DFT results

DFT-r2SCAN predicts that triclinic Cu6MnCm4S10 in P-1, #2 has an energy above hull (E_hull) of 12 meV atom⁻¹, a cohesion energy of 4.69 eV per atom, a crystal density of 7.50 g cm⁻³, a total magnetization of 0.00 μB per formula unit and a formation energy E_f calculated with spin–orbit coupling (SOC) of -1.281 eV per atom.

DFT-r2SCAN predicts that hexagonal CePdAl in P-62m, #189 (remark: One structure of this formula that might lie lower, CePdAl (from the Materials Project, space group Pmmn, with 42 atoms in its primitive cell), went uncalculated, so the energy above the hull may be too low) has an energy above hull (E_hull) of 0.0 meV atom⁻¹.

r2SCAN+rVV10 predicts that monoclinic Ba6IrP2I3 in C2/m, #12 has an energy above hull (E_hull) of 0.0 meV atom⁻¹, a cohesion energy of 4.17 eV per atom, a crystal density of 5.23 g cm⁻³ and a formation energy E_f calculated with spin–orbit coupling (SOC) of -1.445 eV per atom.

r2SCAN+U+rVV10 gives Ba2FeCl6 in P21/c an energy above hull (E_hull) of 0.0 meV atom⁻¹ and a crystal density of 3.68 g cm⁻³.

DFT-r2SCAN gives monoclinic Y(SeO4)Cl in C2/m, #12 an energy above hull (E_hull) of 0.0 meV atom⁻¹, a cohesion energy of 4.67 eV per atom and a crystal density of 3.97 g cm⁻³.

r2SCAN+rVV10 predicts that LaAt4 in P-1 has an energy above hull (E_hull) of 28 meV atom⁻¹, a crystal density of 7.08 g cm⁻³ and a formation energy E_f calculated with spin–orbit coupling (SOC) of -1.050 eV per atom.

DFT-r2SCAN predicts that monoclinic DySnF7 in P2_1, #4 (remark: 4f levels left out) has an energy above hull (E_hull) of 8 meV atom⁻¹, a crystal density of 5.16 g cm⁻³ and a formation energy E_f calculated with spin–orbit coupling (SOC) of -3.524 eV per atom.

DFT-r2SCAN gives rhombohedral Na2RhTeO6 in R3, #146 an energy above hull (E_hull) of 6 meV atom⁻¹, a cohesion energy of 4.06 eV per atom, a crystal density of 4.94 g cm⁻³ and a formation energy E_f calculated with spin–orbit coupling (SOC) of -1.366 eV per atom.

r2SCAN+rVV10 predicts that tetragonal K3PdCl5 in P4/mbm, #127 has an energy above hull (E_hull) of 33 meV atom⁻¹, a cohesion energy of 3.30 eV per atom and a crystal density of 2.74 g cm⁻³.

DFT-r2SCAN gives LaAc2NpO8 in P2/m an energy above hull (E_hull) of 27 meV atom⁻¹, a cohesion energy of 6.55 eV per atom, a crystal density of 8.54 g cm⁻³ and a formation energy E_f calculated with spin–orbit coupling (SOC) of -3.404 eV per atom.

DFT-r2SCAN gives LiTl3O4 in I-42m an energy above hull (E_hull) of 106 meV atom⁻¹, a cohesion energy of 3.31 eV per atom, a crystal density of 8.61 g cm⁻³ and a formation energy E_f calculated with spin–orbit coupling (SOC) of -0.877 eV per atom.

DFT-r2SCAN gives monoclinic Rb4Mo5O15(SeO3)2·2H2O in C2, #5 an energy above hull (E_hull) of 1 meV atom⁻¹, a cohesion energy of 4.74 eV per atom and a crystal density of 3.82 g cm⁻³.

r2SCAN+U predicts that rhombohedral ScTaV2O6 in R3, #146 has an energy above hull (E_hull) of 6 meV atom⁻¹, a crystal density of 6.24 g cm⁻³ and a formation energy E_f calculated with spin–orbit coupling (SOC) of -2.993 eV per atom.

r2SCAN+rVV10 gives monoclinic LiPb2BiTe4 in P2/m, #10 an energy above hull (E_hull) of 32 meV atom⁻¹, a cohesion energy of 3.07 eV per atom, a crystal density of 7.47 g cm⁻³ and a formation energy E_f calculated with spin–orbit coupling (SOC) of -0.453 eV per atom.

r2SCAN+rVV10 gives C5H9DyN2O8 in C2221 (remark: 4f levels left out) an energy above hull (E_hull) of 125 meV atom⁻¹ and a crystal density of 2.53 g cm⁻³.

r2SCAN+U gives orthorhombic AgCrF4 in Pmna, #53 an energy above hull (E_hull) of 31 meV atom⁻¹ and a crystal density of 4.96 g cm⁻³.